DFT results

| crystal | symmetry | case | method | remark | result | observed |
|---|---|---|---|---|---|---|
| trigonal SrMgVF₆ | #163 | - | r²SCAN+U | - | Curie–Weiss θ -0.88 K | - |
| TiNbNi2Zn2 | P-3m1 | -2% uniaxial strain along [1-100] | DFT (PBEsol) | without LO-TO splitting | highest phonon wavenumber at q = 0 (without LO–TO splitting) 318 cm^-1 | - |
| beta-GeS2 | P21/c | Cl on S's site, site 4e at 0.22 0.04 0.38 | r²SCAN+rVV10 with HSE06 band edges | - | charge-state transition level (0/1+) referenced to the VBM 1.98 eV; charge-state transition level (0/1+) under the CBM 1.49 eV; charge-state transition level (1−/0) referenced to the VBM 2.38 eV; charge-state transition level (1−/0) under the CBM 1.09 eV | - |
| rhombohedral GaAlO₂ | #166 | +2.4% strain applied along the [11̄00] axis | hybrid DFT (HSE06) | - | lowest ω_opt(Γ) (< 0 if imaginary) 114.5 cm^-1 | - |
| triclinic C₁₄H₁₇N₃O₅ | #2 | - | hybrid DFT (HSE06) | - | calculated band gap 3.9 eV | - |
| PtSi3P2 | P1 | Si vacancy, site 1a at 0.2 0.74 0.84 | DD-RSH-CAM | further charges may be stable | charge-state transition level (0/2+) referenced to the VBM 0.00 eV; charge-state transition level (0/2+) under the CBM 0.80 eV; charge-state transition level (1−/0) referenced to the VBM 0.34 eV; charge-state transition level (1−/0) under the CBM 0.46 eV; charge-state transition level (2−/1−) referenced to the VBM 0.67 eV; charge-state transition level (2−/1−) under the CBM 0.13 eV | - |
| monoclinic BaBiO₃ | #12 | 4f core orbital of bismuth, reference: bismuth, in space group 166 | DFT (r2SCAN) | - | core-level binding energy shift due to initial-state effects -0.41 eV | - |
| β-As₂Te₃ | #166 | +0.8% strain applied along the [0001] axis | r²SCAN+D3(BJ) | - | atomic volume 28 Å^3/atom | unstrained As2Te3 (C2/m): volume 28.47 Å³/atom (diffraction) |
| orthorhombic Al₃BC | #62 | interstitial H atom | r²SCAN, against HSE06's band edges | - | donor CTL below the CB minimum 0.33 eV; acceptor level position above Ev 0.68 eV; trap depth of the deepest defect level, relative to the nearest band edge 0.33 eV; E_f(H_i⁺, EF = E_VBM) 1.19 eV | - |
| orthorhombic LaMoO₃ | #62 | - | DFT (r2SCAN) | - | modulus of rigidity 65 GPa; elastic modulus 173 GPa | - |
| Ir4Si5 | P21/m | at 300 K | DFT (r2SCAN) | - | median free path ℓ of the phonons that carry heat 50 nm; median phonon group velocity (heat-carrying modes) 2.5 km s⁻¹; median phonon lifetime (heat-carrying modes) 20 ps | - |
| Cd₀.₇₅Zn₀.₂₅Te | #186 | substitutionally disordered alloy | hybrid DFT (HSE06) | - | calculated band gap 1.7 eV | - |
| rhombohedral Al₆Si₅ | #167 | (0001)-plane biaxial strain: -2.4% | DFT (PBEsol) | without LO-TO splitting | highest phonon wavenumber at q = 0 (without LO–TO splitting) 454 cm^-1 | - |
| cubic ScZrAgIn | #216 | - | DFT (r2SCAN) | - | CIELAB lightness L* 74; CIE a* -2; CIELAB b* (+ yellow, − blue) 4; CIELAB chroma 5 | - |
| monoclinic YScSe₃ | #12 | missing Se atom, atomic position 4i: 0.25, 0, 0.74 | hybrid DFT (HSE06) | further charges may be stable | charge-state transition level (1+/2+) referenced to the VBM 1.39 eV; charge-state transition level (1+/2+) under the CBM 0.05 eV; charge-state transition level (0/1+) referenced to the VBM 1.43 eV; charge-state transition level (0/1+) under the CBM 0.01 eV | - |
| monoclinic Rb₃Tl₂I₅ | #12 | Rb-site K, under growth conditions most conducive to the defect, on the 2a site at (0, 0, 0) | r²SCAN+rVV10 with HSE06 band edges | - | defect formation energy E^f for a mid-gap Fermi level -0.01 eV | - |